At the r²SCAN+U and HSE06 level, Sc2Co2Ca5O12 [C2, No. 5] shows a largest shear thickness coupling k2 of 0.2 %, a largest clamped film e31f of 0.16 C/m² and a largest harvesting figure of 0.18 GPa.
At the r²SCAN+rVV10 level, ZnRb3Br5 [Pnma, No. 62] shows an elastic constant (C11) of 24.0 GPa, an elastic constant (C12) of 12.9 GPa, an elastic constant (C13) of 10.5 GPa, an elastic constant (C22) of 35.9 GPa, an elastic constant (C23) of 9.2 GPa and an elastic constant (C33) of 22.7 GPa.
According to DFT-r2SCAN, Au2PtPd2Mn2 [C2/m, No. 12] has a quadrupole coupling size (Pd) of 54.0 MHz and a highest NQR line (Pd) of 16.2 MHz.
According to DFT-r2SCAN, PdSc2Ge3 [Cm, No. 8] has a plasma frequency of 3.48 eV, a rms Fermi velocity of 3.92 ×10⁵ m/s, a resistivity times mean free path of 17.1 ×10⁻¹⁶ Ω m², a lowest plasma frequency of 3.21 eV, a highest plasma frequency of 3.75 eV and a resistivity times mean free path along best axis of 15.6 ×10⁻¹⁶ Ω m².
At the MACE-MPA-0 (machine-learned potential) level, GaAl3As2Sb2 [C2, No. 5] shows a bulk modulus of 59 GPa.
According to r²SCAN+rVV10, C10H16Br4Se [C2/c, No. 15] has an energy of formation of -0.13 eV/atom.
According to MACE-MPA-0 (machine-learned potential), zircon-type VGdO4 has a volume of 14.3 Å³/atom. Experiment gives VGdO4 (I41/amd) a volume of 13.86 Å³/atom (293 K, diffraction).
According to DFT-HSE06, the Cu 2p3/2 core level of orthorhombic CuGeO3 has a binding energy from the valence band top of 929.28 eV.
According to rVV10, W2Mo2Se7S [Cm, No. 8] (-1.5% [001] uniaxial strain) has a lowest optical phonon at the zone centre (negative if imaginary) of 22.77 cm⁻¹.
At the r²SCAN+rVV10 level, In4Te3 [Pnnm, No. 58] shows a volume of 32.1 Å³/atom. Measurements on it find a volume of 31.62 Å³/atom (diffraction).
According to DFT-r2SCAN, Fe6HfGe6 [Immm, No. 71] has an electrons per atom (filled shells, Ge 4p) of 3.0 and a band centre from the Fermi level (filled shells, Ge 4p) of -4.26 eV.
At the r²SCAN+rVV10 level, Ge2As2Te5(0001) with a KLaO2(0001) overlayer shows a work of separation of 0.328 J/m², a shortest distance across of 3.54 Å and an interface dipole of -2.81 eV.
According to r²SCAN+D4, KBH4 [P42/nmc] has an energy of formation of -0.46 eV/atom. Measurements on KBH4 (Fm-3m) find a formation enthalpy of -229 kJ/mol.
According to DFT-r2SCAN, CsMgCoH6 [P312] has an electron mass (in the ab plane) of 1.1 m_e and an electron mass (along c) of 1.3 m_e.
At the DFT-HSE06 level, CaBa2Po3 [P-3m1, No. 164] shows a theoretical band gap of 1.95 eV.
At the DFT-r2SCAN level, Zn2AgBO4 [I-42m, No. 121] shows a shear modulus of 48.8 GPa, a Young's modulus of 133 GPa, a Poisson ratio of 0.37, a density of 6.27 g/cm³, a hydrostatic bulk modulus of 158 GPa and a universal anisotropy index of 0.73.
According to r²SCAN + spin-orbit coupling, electrons in KSc2F7 [Cmmm] has a highest power factor over relaxation time (300 K) of 9.3 ×10¹⁰ W/(m K² s), a highest power factor over relaxation time (600 K) of 23 ×10¹⁰ W/(m K² s) and a highest power factor over relaxation time (900 K) of 36 ×10¹⁰ W/(m K² s).
According to DFT-r2SCAN, Ru2DyGe2 [I4/mmm, No. 139] has a plasma frequency of 4.42 eV, a rms Fermi velocity of 5.66 ×10⁵ m/s, a resistivity times mean free path of 15.0 ×10⁻¹⁶ Ω m², a lowest plasma frequency of 3.82 eV, a highest plasma frequency of 5.43 eV and a resistivity times mean free path along best axis of 10.4 ×10⁻¹⁶ Ω m².
According to HSEsol, the (010) surface of TiCu2 [Cmcm] (11.3 Å film) has a work function of 4.69 eV.
At the r²SCAN with HSE06 band edges level, Al on Zn's site in CaZnOS [P63mc] (in the growth that favours it most) (remark: further charges may be stable) shows a formation energy with Fermi level at valence band top (charge +1) of -0.34 eV and a formation energy with Fermi level at valence band top (charge -1) of 7.45 eV.
According to DD-RSH-CAM, an O-site vacancy in MgO2 [Pa-3, No. 205] has a transition level above valence band (0/-1) of 5.15 eV, a transition level below conduction band (0/-1) of 4.13 eV, a transition level above valence band (-1/-2) of 5.88 eV and a transition level below conduction band (-1/-2) of 3.40 eV.
According to DFT-HSE06, CrNaP2O7 [P21/c, No. 14] has a theoretical least direct gap of 5.22 eV.
At the DFT-r2SCAN level, MoSi2-type Zr2Pd [I4/mmm] shows a superconducting gap of 0.045 meV, a London penetration depth of 51 nm, a coherence length of 1700 nm, a Sommerfeld coefficient with phonon enhancement of 6.0 mJ/(K² mol of formula units), a states of both spins at Fermi level of 0.60 per eV per atom and a plasma energy of 4.6 eV.
At the r²SCAN+rVV10 with HSE06 band edges level, CdF2(111) covered by SrCl2(111) shows a valence offset (film less substrate) of 1.65 eV and a conduction offset (film less substrate) of 3.07 eV.